First-principles data

With HSE06, we obtain for the (110) surface of MoCoGe4 in Pmc21 (9.5 Å film) a computed E<sub>gap</sub> of 0.00 eV.

Calculations on B<sub>2</sub>CdO<sub>6</sub>Sr<sub>2</sub> in C2/m, No. 12 with HSE06 yield a computed E<sub>gap</sub> of 4.95 eV.

Calculations on Ba3PtGa2 in C2/c with r2SCAN yield a computed E<sub>gap</sub> of 0.00 eV.

Calculations on F<sub>3</sub>LiSn in R3m, No. 160 with HSE06 yield a computed E<sub>gap</sub> of 4.89 eV.

Calculations on the Sc<sub>6</sub>Te<sub>2</sub>Zn (10-10) surface in P-62m, No. 189 (13.3 Å slab) with PBEsol yield a computed E<sub>gap</sub> of 0.00 eV.

Calculations on CrTa<sub>4</sub>Te<sub>4</sub> in Pbam, No. 55 with r2SCAN+rVV10 yield a computed E<sub>gap</sub> of 0.00 eV.

Calculations on Bi<sub>3</sub>CuO<sub>6</sub> in P2<sub>1</sub>, No. 4 with r2SCAN+U yield a computed E<sub>gap</sub> of 0.17 eV.

Calculations on HgGe(PO4)2 in #12 with r2SCAN yield a computed E<sub>gap</sub> of 3.16 eV.

Calculations on La2FeRuAs2O2 in P-4m2 with HSE06 yield a computed E<sub>gap</sub> of 0.00 eV.

With HSE06, we obtain for CsRbCdSn in P21/m a computed E<sub>gap</sub> of 0.58 eV.

Calculations on Pd<sub>2</sub>Sb<sub>4</sub>Sr<sub>3</sub> in C2/m, No. 12 with r2SCAN+rVV10 yield a computed E<sub>gap</sub> of 0.00 eV.

With LC-ωPBE, we obtain for CoAs2 in P21/c (+1% uniaxial strain along [010], other dimensions held) a computed E<sub>gap</sub> of 3.86 eV. As measured, unstrained CoAs2 (P21/c) has a band gap of 0.35 eV (thermal gap, approximate).

Calculations on BiMnFeCmO6 in P21 with r2SCAN+U yield a computed E<sub>gap</sub> of 0.67 eV.

Calculations on As<sub>3</sub>B<sub>5</sub>PSb in R3m, No. 160 (+1% biaxial strain parallel to (0001)) with LDA yield a computed E<sub>gap</sub> of 0.62 eV.

With r2SCAN, we obtain for B<sub>3</sub>Mo<sub>3</sub>Ru in Cmcm, No. 63 a computed E<sub>gap</sub> of 0.00 eV.

With r2SCAN, we obtain for CrFe<sub>2</sub>Rh in I4/mmm, No. 139 a computed E<sub>gap</sub> of 0.00 eV.

With HSE06, we obtain for AcCoIO<sub>6</sub> in P312, No. 149 a computed E<sub>gap</sub> of 2.98 eV.

With GW (G₀W₀@HSE06), we obtain for Mg2PtO4 in Cmmm a computed E<sub>gap</sub> of 4.75 eV.

Calculations on CuLaSTe in P2<sub>1</sub>/c, No. 14 with HSE06 yield a computed E<sub>gap</sub> of 1.09 eV.

Calculations on h-MgO in P6<sub>3</sub>/mmc, No. 194 with HSE06 yield a computed E<sub>gap</sub> of 5.05 eV. In the lab, MgO (rock salt, Fm-3m) shows a band gap of 7.83 eV.

Calculations on Td-Te<sub>2</sub>W with SCAN yield a computed E<sub>gap</sub> of 0.00 eV. In experiments on Te2W (Pmn21), the band gap is 0.07 eV (nanostructure, 1 layer, micro-focus laser ARPES at 30-40 K).

Calculations on F<sub>6</sub>MgNa<sub>2</sub>Zn in P2<sub>1</sub>/c, No. 14 with HSE06 yield a computed E<sub>gap</sub> of 7.95 eV.

Calculations on Mo<sub>6</sub>TiV in P4/mmm, No. 123 with r2SCAN yield a computed E<sub>gap</sub> of 0.00 eV.

Calculations on BNaO<sub>2</sub> in R-3c, No. 167 with r2SCAN yield a computed E<sub>gap</sub> of 4.91 eV.